r²SCAN run on Y2MgFe2 in P4/mbm finished: ΔHf = 0.06 eV atom⁻¹
r2SCANh run on La8GaTa6TcO32 in P1, triclinic finished: ΔHf = -3.28 eV atom⁻¹
LDA run on Nb2CoRu3 in Cmmm (remark: doubtful: it includes the strain energy of another functional's geometry) finished: ΔHf = -0.18 eV atom⁻¹
r²SCAN run on CaAg2Sb2 in Cmcm, orthorhombic finished: ΔHf = -0.42 eV atom⁻¹
r2SCANh run on La4Cu6MnS10 in P-1, triclinic finished: ΔHf = -1.50 eV atom⁻¹
r²SCAN run on SrBi(BF4)F6 in P21/c, monoclinic finished: ΔHf = -2.92 eV atom⁻¹
MS0 run on Fe2Si8As3P5 in P1, triclinic, P1 configuration, 58% heteroatomic pairs (remark: doubtful: it includes the strain energy of another functional's geometry) finished: ΔHf = -0.18 eV atom⁻¹
PET-OMat-S (machine-learned potential) run on Co2CuSi2 in R3m, rhombohedral finished: ΔHf = -0.26 eV atom⁻¹
r2SCAN+rVV10 run on Cu2ScTe3 in C2/m, monoclinic finished: ΔHf = -0.64 eV atom⁻¹
r2SCAN+rVV10 run on PbSn7Te8 in Fm-3m, cubic finished: ΔHf = -0.31 eV atom⁻¹
r²SCAN run on Hf3Pd4Al in P4/mmm, tetragonal finished: ΔHf = -0.69 eV atom⁻¹
AM05 run on MoTa2W3 in Amm2 (remark: doubtful: it includes the strain energy of another functional's geometry) finished: ΔHf = -0.11 eV atom⁻¹
r²SCAN run on Ba3Rh7Si2 in R-3m, rhombohedral finished: ΔHf = -0.56 eV atom⁻¹
r2SCAN+U+rVV10 run on Na2Li3Fe5O10 in Pmmn finished: ΔHf = -1.85 eV atom⁻¹
r²SCAN run on Ca2CuO3 in Immm, orthorhombic finished: ΔHf = -2.42 eV atom⁻¹
r²SCAN run on Sn3Te4 in C2/m, monoclinic (remark: doubtful) finished: ΔHf = -0.23 eV atom⁻¹
r²SCAN run on γ-LiFeO2 in I41/amd finished: ΔHf = -1.91 eV atom⁻¹; vs experiment: LiFeO2 (alloy, Fm-3m): formation enthalpy -750.7 kJ/mol (solution calorimetry)
r²SCAN run on RbNpIrO6 in Imma, orthorhombic finished: ΔHf = -2.02 eV atom⁻¹
r2SCAN+rVV10 run on NaFeCl14 in P1 finished: ΔHf = -0.59 eV atom⁻¹
PBEsol+D3 run on C2H4N2Se2 in P21/c, monoclinic (remark: doubtful: it includes the strain energy of another functional's geometry) finished: ΔHf = 0.10 eV atom⁻¹
MACE-MPA-0+D3(BJ) (machine-learned potential) run on Li9NS3 in Pm-3m, cubic finished: ΔHf = -1.18 eV atom⁻¹
r²SCAN run on NaPd4As3 in Imm2 finished: ΔHf = -0.42 eV atom⁻¹
r²SCAN run on LaNiN3 in Cmmm, orthorhombic finished: ΔHf = -0.60 eV atom⁻¹
RPA@r2SCAN run on SrAgIn2Ge in I4mm finished: ΔHf = -0.35 eV atom⁻¹